Computed values

At the r2SCAN, harmonic, at constant volume level, GaNiV (space group F-43m, cubic) (element: Ni) shows a harmonic heat capacity C$_V$ at 298 K (r2SCAN) of 67.5 J/(mol K).

At the r2SCAN+rVV10, harmonic, at constant volume level, BaYCuTe3 (space group Cmcm) shows a harmonic heat capacity C$_V$ at 298 K (r2SCAN) of 146.4 J/(mol K).

At the r2SCAN, harmonic, at constant volume level, AgCuHgSiS4 (space group Pc) shows a harmonic heat capacity C$_V$ at 298 K (r2SCAN) of 178.4 J/(mol K).

At the r2SCAN, harmonic, at constant volume level, NSc$_3$Sn (space group Pm-3m, cubic) shows a harmonic heat capacity C$_V$ at 298 K (r2SCAN) of 109.5 J/(mol K).

According to r2SCAN, harmonic, at constant volume, TiRe (space group Pm-3m) has a harmonic heat capacity C$_V$ at 298 K (r2SCAN) of 45.8 J/(mol K).

At the r2SCAN, harmonic, at constant volume level, N$_2$O$_3$Zr$_3$ (space group P-1, triclinic) shows a harmonic heat capacity C$_V$ at 298 K (r2SCAN) of 150.4 J/(mol K).

At the r2SCAN, harmonic, at constant volume level, Al$_4$GaNb (space group P6$_3$22, hexagonal) shows a harmonic heat capacity C$_V$ at 298 K (r2SCAN) of 136.2 J/(mol K).

At the r2SCAN+rVV10, harmonic, at constant volume level, AgS$_2$ (space group Pa-3, cubic) shows a harmonic heat capacity C$_V$ at 298 K (r2SCAN) of 68.4 J/(mol K).

According to r2SCAN+rVV10, harmonic, at constant volume, AgSbTe (space group C2/m, monoclinic) has a harmonic heat capacity C$_V$ at 298 K (r2SCAN) of 73.2 J/(mol K).

Experimentally, CdSe (P63mc) has a heat capacity of 49.58 J/(mol K) (single crystal, 300 K). According to r2SCAN+rVV10, harmonic, at constant volume, zinc-blende CdSe (space group F-43m) has a harmonic heat capacity C$_V$ at 298 K (r2SCAN) of 48.0 J/(mol K).

According to r2SCAN, harmonic, at constant volume, Al$_6$Au$_2$Pt (space group Immm, orthorhombic) has a harmonic heat capacity C$_V$ at 298 K (r2SCAN) of 204.3 J/(mol K).

At the r2SCAN, harmonic, at constant volume level, Li3Pt4Ge (space group Im-3m) shows a harmonic heat capacity C$_V$ at 298 K (r2SCAN) of 172.8 J/(mol K).

According to r2SCAN, harmonic, at constant volume, BeGeK$_2$S$_4$ (space group C2, monoclinic) has a harmonic heat capacity C$_V$ at 298 K (r2SCAN) of 176.8 J/(mol K).

At the r2SCAN, harmonic, at constant volume level, CaThGe3O9 (space group R-3) shows a harmonic heat capacity C$_V$ at 298 K (r2SCAN) of 258 J/(mol K).

According to r2SCAN, harmonic, at constant volume, BaN$_2$Zr (space group P4/nmm, tetragonal) has a harmonic heat capacity C$_V$ at 298 K (r2SCAN) of 82.0 J/(mol K).

As measured, HfO2 (P21/c) has a heat capacity of 60.3 J/(mol K) (298.15 K, evaluated compilation). At the r2SCAN, harmonic, at constant volume level, m-hafnia (HfO2) shows a harmonic heat capacity C$_V$ at 298 K (r2SCAN) of 56.4 J/(mol K).

At the r2SCAN, harmonic, at constant volume level, Ga$_4$O$_7$Pb (space group C2/c, monoclinic) shows a harmonic heat capacity C$_V$ at 298 K (r2SCAN) of 228 J/(mol K).

According to r2SCAN, harmonic, at constant volume, Fe3NiP4 (space group Pm) has a harmonic heat capacity C$_V$ at 298 K (r2SCAN) of 170.4 J/(mol K).

At the r2SCAN, harmonic, at constant volume level, CN$_2$Ti$_3$ (space group Immm, orthorhombic) shows a harmonic heat capacity C$_V$ at 298 K (r2SCAN) of 106.8 J/(mol K).

At the r2SCAN, harmonic, at constant volume level, perovskite lanthanum indate (LaInO3) (element: O) shows a harmonic heat capacity C$_V$ at 298 K (r2SCAN) of 104.0 J/(mol K).

According to r2SCAN, harmonic, at constant volume, Y6AlSi2 (space group P-62m) has a harmonic heat capacity C$_V$ at 298 K (r2SCAN) of 213.3 J/(mol K).

At the r2SCAN, harmonic, at constant volume level, Hf2Ti3Si4 (space group P21/c) shows a harmonic heat capacity C$_V$ at 298 K (r2SCAN) of 193.5 J/(mol K).

According to r2SCAN, harmonic, at constant volume, Ni$_6$TiZn (space group P4/mmm, tetragonal) has a harmonic heat capacity C$_V$ at 298 K (r2SCAN) of 183.2 J/(mol K).

According to r2SCAN, harmonic, at constant volume, B$_4$La$_2$Rh$_4$Ru (space group Fmmm, orthorhombic) has a harmonic heat capacity C$_V$ at 298 K (r2SCAN) of 229 J/(mol K).